{"formula": "BaMgZrSe4", "sg": "P4/nbm, No. 125", "case": "(001) plane strained biaxially by +0.8%", "xc": "DFT (r2SCAN)", "minimum optical phonon frequency ω_min at the Γ point (imaginary modes negative) [cm-1]": 35.62, "relative permittivity ε_r (electronic contribution, averaged over directions)": 4.606, "polarization-averaged long-wavelength refractive index": 2.146, "birefringence (n_e − n_o)": -0.038}
{"formula": "CdBeTe2", "sg": "Pmc21, No. 26", "xc": "r2SCAN+rVV10", "spontaneous polarization [μC/cm2]": 51.7, "upper limit of the energy barrier to polarisation reversal [meV atom⁻¹]": 247, "upper bound on the polar well depth [meV atom⁻¹]": 247, "ideal polarisation reversal field (upper limit) [MV/cm]": 42.8, "nonpolar reference energy per atom above the polar state [meV atom⁻¹]": 247}
{"formula": "In3Al2N4Sb", "sg": "R3m, No. 160", "xc": "DFT (r2SCAN)", "remark": "without LO-TO splitting", "highest phonon wavenumber at q = 0 (without LO–TO splitting) [cm-1]": 766}
{"formula": "SrZrV2O8", "sg": "C2/m", "case": "electrons", "xc": "r2SCAN+SOC", "Seebeck coefficient S at T = 900 K and doping concentration 1e+18 cm⁻³ [uV/K]": -681, "Seebeck coefficient S at T = 900 K and doping concentration 1e+19 cm⁻³ [uV/K]": -483, "Seebeck coefficient S at T = 900 K and doping concentration 1e+20 cm⁻³ [uV/K]": -286, "Seebeck coefficient S at T = 900 K and doping concentration 1e+21 cm⁻³ [uV/K]": -106}
{"formula": "Gd2Ge2O7 (gadolinium pyrogermanate)", "sg": "P41212, No. 92", "case": "for T = 600 K", "xc": "DFT (r2SCAN)", "lattice thermal conductivity [W/(m K)]": 1.9, "lattice thermal conductivity κ_pure of isotopically pure material [W/(m K)]": 1.9, "lattice contribution to the thermal conductivity with 100 nm grains [W/(m K)]": 1.6, "thermal diffusivity α (lattice only) [mm²/s]": 0.68, "volumetric heat capacity at constant volume [MJ/(m³ K)]": 2.81, "heat-capacity-weighted anharmonic phonon linewidth as a percentage of frequency": 4.6}
{"formula": "MgAl2O4 (magnesium aluminum oxide)", "sg": "Cm, No. 8", "xc": "DFT (r2SCAN)", "volume [Å³ per atom]": 9.4, "experimental value": "MgAl2O4 (Fd-3m): volume = 9.87 Å³/atom (diffraction)"}
{"formula": "α-tin(II) diphosphate", "xc": "DFT (r2SCAN)", "percentage lattice strain Δa/a at 1% volume dilatation": 0.53, "percent change in lattice parameter b per 1% change in volume": 0.03, "percent c-axis strain at 1% volumetric strain": 0.60}
{"formula": "Ru2MoAl", "sg": "P4/mmm", "xc": "DFT (r2SCAN)", "Ru-4d N(E_F) per eV per Ru atom": 0.48, "Mo-4d N(E_F) per eV per Mo atom": 1.03, "Al-3p N(E_F) per eV per Al atom": 0.067}
{"formula": "RbCdIrCl6", "sg": "P312", "xc": "r2SCAN+rVV10 shifted to the HSE06 gap", "energy at which direct absorption first reaches 1 per micrometre [eV]": 3.93, "calculated optical absorption onset relative to E_g [eV]": 0.08, "energy at which direct absorption first reaches 10 per micrometre [eV]": 5.50, "direct absorption coefficient at 589 nm [per μm]": 0.00, "ideal PCE at 0.5 μm absorber thickness (direct transitions only) [%]": 0.1}
{"formula": "V6Mo5Ru", "sg": "Immm", "xc": "DFT (r2SCAN)", "V-3d N(E_F) per eV per V atom": 0.48, "Mo-4d N(E_F) per eV per Mo atom": 0.41, "Ru-4d N(E_F) per eV per Ru atom": 0.38}
{"formula": "Cd3Mg3S2Se4", "sg": "P3m1, No. 156", "case": "ε_[11-20] = -3%, uniaxial", "xc": "hybrid DFT (HSE06)", "volume [Å³ per atom]": 26.1}
{"formula": "PtCuPSe2", "sg": "Cmc21, No. 36", "xc": "DFT (r2SCAN)", "volume [Å³ per atom]": 18.5}
{"formula": "LaYPt2", "sg": "Amm2", "xc": "DFT-PBEsol", "remark": "without LO-TO splitting", "highest phonon wavenumber at q = 0 (without LO–TO splitting) [cm-1]": 154}
{"formula": "C22H30N4O12Zn3", "sg": "P-1, No. 2", "xc": "r2SCAN+rVV10", "energy above the convex hull [meV atom⁻¹]": 134, "cohesive energy E_c [eV atom⁻¹]": 4.70, "theoretical density [g/cm3]": 1.86}
{"formula": "Mg2Ag3Au3", "sg": "Immm, No. 71", "xc": "DFT (r2SCAN)", "remark": "elastically unstable", "theoretical density [g/cm3]": 11.4}
{"formula": "Al4SiC4", "sg": "P63mc", "case": "at 600 K", "xc": "DFT (r2SCAN)", "median free path of the heat carriers [nm]": 15, "median velocity of the phonons responsible for heat conduction [km/s]": 5.1, "median phonon lifetime (heat-carrying modes) [ps]": 3.2}